[the learned potential PET-OMATPES, at its own relaxed structure and not DFT's] NiRuIr2 (I4/mmm): volume V after geometry optimisation with a machine-learned force field = 13.25 Å³/atom, E_f (MLIP energies, MLIP-relaxed geometries) = 0.025 eV per atom, machine-learned force field energy above the hull of competing phases at MLFF-optimised geometries = 57 meV/atom
[the learned potential PET-MAD, at its own relaxed structure and not DFT's] IrSn (P2₁3, cubic): volume V after geometry optimisation with a machine-learned force field = 17.25 Å³/atom, E_f (MLIP energies, MLIP-relaxed geometries) = -0.057 eV per atom, machine-learned force field energy above the hull of competing phases at MLFF-optimised geometries = 186 meV/atom [experiment: IrSn (P63/mmc): volume 19.05 Å³/atom (diffraction)]
[the learned potential PET-MAD, at its own relaxed structure and not DFT's] Sn₂AsTe (P4/nmm, tetragonal): volume V after geometry optimisation with a machine-learned force field = 28.65 Å³/atom, E_f (MLIP energies, MLIP-relaxed geometries) = -0.089 eV per atom, machine-learned force field energy above the hull of competing phases at MLFF-optimised geometries = 82 meV/atom
[the learned potential PET-MAD, at its own relaxed structure and not DFT's] HfTi₂Ta₂Sb (P4/mmm, tetragonal): volume V after geometry optimisation with a machine-learned force field = 18.71 Å³/atom, E_f (MLIP energies, MLIP-relaxed geometries) = -0.158 eV per atom, machine-learned force field energy above the hull of competing phases at MLFF-optimised geometries = 141 meV/atom
[the learned potential PET-OMATPES, at its own relaxed structure and not DFT's] V₃Cu₁₁Sb₂ (P4mm, tetragonal): volume V after geometry optimisation with a machine-learned force field = 13.10 Å³/atom, E_f (MLIP energies, MLIP-relaxed geometries) = 0.028 eV per atom, machine-learned force field energy above the hull of competing phases at MLFF-optimised geometries = 101 meV/atom
[the learned potential PET-MAD, at its own relaxed structure and not DFT's] KRuS₂ (C2/c, monoclinic): volume V after geometry optimisation with a machine-learned force field = 24.43 Å³/atom, E_f (MLIP energies, MLIP-relaxed geometries) = -0.794 eV per atom, machine-learned force field energy above the hull of competing phases at MLFF-optimised geometries = 75 meV/atom
[the learned potential PET-MAD, at its own relaxed structure and not DFT's] PdB₂F₈ (P3̄, trigonal): volume V after geometry optimisation with a machine-learned force field = 12.33 Å³/atom, E_f (MLIP energies, MLIP-relaxed geometries) = -2.470 eV per atom, machine-learned force field energy above the hull of competing phases at MLFF-optimised geometries = 75 meV/atom
[the learned potential PET-MAD, at its own relaxed structure and not DFT's] MgRhPdAs (P4/nmm, tetragonal): volume V after geometry optimisation with a machine-learned force field = 15.21 Å³/atom, E_f (MLIP energies, MLIP-relaxed geometries) = -0.506 eV per atom, machine-learned force field energy above the hull of competing phases at MLFF-optimised geometries = 165 meV/atom